Simulation summary

Compound	Symmetry	Case	Theory	Remark	Result	lab value
Sc₄FePt	#15	-	DFT (r2SCAN)	-	Sc 3d projected DOS at the Fermi level (states/eV per Sc atom) 0.63; Fe 3d projected DOS at the Fermi level (states/eV per Fe atom) 0.67; Pt 5d projected DOS at the Fermi level (states/eV per Pt atom) 0.12	-
C₁₆H₁₈N₄S₂	#14	-	r²SCAN+rVV10	-	number of 3p electrons per sulfur atom in filled states 4.4; occupied S 3p band centre relative to the VBM -1.43 eV	-
Sc₅BSe₄	#87	-	DFT (r2SCAN)	-	bulk modulus K 84 GPa	-
FeRuIrAl	#216	-	r²SCAN + spin-orbit coupling	-	net spin magnetization 0.90 T	-
Pd₂Si on Ga₂AsP (110)	-	-	DFT (r2SCAN)	-	energy per unit interface area 1.07 J/m²	-
wurtzite AlN	#186	Mo replacing Al	r²SCAN with HSE06 band edges	-	trap level E_t − E_v (0/-) 4.44 eV; trap depth E_c − E_t (0/-) 1.16 eV	-
CrB-type YGe	Cmcm	dilute As solute	DFT (r2SCAN)	it replaces Ge; with a chemical potential of -0.73 eV for the replaced atom	enthalpy of dissolution of the solute from its elemental form -1.34 eV	-
KNp2Cl8	P-1	-	r²SCAN+rVV10	-	formation enthalpy -2.36 eV/atom	-
BiNbO₄	#152	-	a learned potential, on a structure that the potential relaxed and DFT didn't	-	MLIP-relaxed volume (no DFT relaxation) 20.02 Å³ per atom; MLIP formation energy (MLIP-relaxed structure, no DFT relaxation) -1.999 eV/atom; ML-potential decomposition energy (negative if stable, structure relaxed by the potential and not by DFT) 241 meV per atom	BiNbO4 (P-1): volume = 13.55 Å³/atom (diffraction)
Na₄AuTl	#69	-	DFT (r2SCAN)	-	wavelength at the reflectance minimum 700 nm; reflectance at the local minimum of the reflection spectrum 64 %	-
ordered K₀.₅Li₀.₅AlSi	#99	-	HSE12	-	calculated bandgap energy 0.00 eV	-
La₂LiZnSi₂	#187	-	DFT (r2SCAN)	-	atomic volume 22.7 Å³ per atom	-
MnB2O4	C2/c	-	r²SCAN+U	-	electron band mass 11.00 m_e	-
Ta₅WMo₆	#71	-	DFT (r2SCAN)	-	elastic constant C11 371 GPa; elastic constant C12 165 GPa; elastic constant C13 219 GPa; elastic constant C22 429 GPa; elastic constant C23 165 GPa; elastic constant C33 371 GPa	-
PtP₂O₆	#53	-	DFT (r2SCAN)	-	calculated E_g^dir (with SOC) 2.75 eV	-
ordered Hf₀.₅Ti₁.₅Zn	#99	-	DFT (r2SCAN)	-	L* (CIELAB colour) 81; a* value -4; colour coordinate b* 6; chroma in the CIE L*a*b* colour space 7	-
Na2Li3CoO4	Pnnm	-	hybrid DFT (HSE06)	-	calculated bandgap energy 3.30 eV	-
Rb2GdScO4	Pnnm	-	an estimate of Ce³⁺'s light (r²SCAN+U ΔSCF and a learned potential's force constants, scaled to measurement)	-	predicted energy of the 5d–4f luminescence of Ce³⁺ 1.75 eV	-
RhBrCl₂	#12	-	r²SCAN+rVV10	-	average QTAIM atomic volume of Rh 13.5 Å^3; average QTAIM atomic volume of Br 29.2 Å^3; average QTAIM atomic volume of Cl 24.9 Å^3	-
CaC₂O₄·3H₂O	#2	-	hybrid DFT (HSE06)	-	clamped-ion dielectric permittivity ε(∞) 2.29; n 1.51; optical birefringence 0.073; normal-incidence reflectivity from ε_∞ 0.042; optical polarizability 11.1 Å³ per formula unit	-
Ag2CoF6	P21/c	-	r²SCAN+U	-	elastic constant C46 1.9 GPa	-
Ni₇Rh₂Pd	#2	-	DFT (r2SCAN)	-	magnetic moment at the Rh site 0.76 Bohr magnetons; magnetic moment at the Pd site 0.27 Bohr magnetons	-
Ca₂LaSnN	#123	-	DFT (r2SCAN)	-	free-carrier plasma frequency 0.84 eV; v_F,rms 5.26 ×10⁵ m/s; figure of merit ρ_0λ 390 ×10⁻¹⁶ Ω m²; lowest plasma frequency ω_p 0.43 eV; highest plasma frequency ω_p in any direction 0.98 eV; figure of merit ρλ along the optimal transport axis 296 ×10⁻¹⁶ Ω m²	-
Sc₆VO₁₂	#148	-	DFT (r2SCAN)	-	calculated bandgap energy 0.00 eV	-
PdTaF₆	#139	-	hybrid DFT (HSE06)	-	calculated bandgap energy 2.97 eV	-
VMnFeGa	#216	-	DFT-PBEsol	without LO-TO splitting	highest phonon wavenumber at q = 0 (without LO–TO splitting) 282 cm-1	-
amorphous O₆₀La₄₀	-	Mg replacing La, mean over sites	DFT (r2SCAN)	the same calculation in HSE06 failed its lab check; a learned potential made the glass	trap level E_t − E_v (0/-) 0.21 eV	-
Sr₃Pd₂Cu	#164	-	r²SCAN, from the optical spectrum	-	plasma frequency of the Drude term 4.54 eV	-
Cs₂CaZn₂S₄	#12	-	DFT-PBEsol	without LO-TO splitting	highest phonon wavenumber at q = 0 (without LO–TO splitting) 318 cm-1	-
VPd	#51	-	mBEEF	-	formation enthalpy -0.25 eV/atom	-
BaCrF6	R-3m	-	DFT-PBEsol	-	lowest ω_opt(Γ) (< 0 if imaginary) 15.27 cm-1	-
ordered Cd₁.₅Hg₀.₅MnTe₃	#156	on the lattice of Cd3HgZn2Te6	SevenNet-0+D3(BJ) (machine-learned potential)	-	lowest ω_opt(Γ) (< 0 if imaginary) 12.04 cm-1	-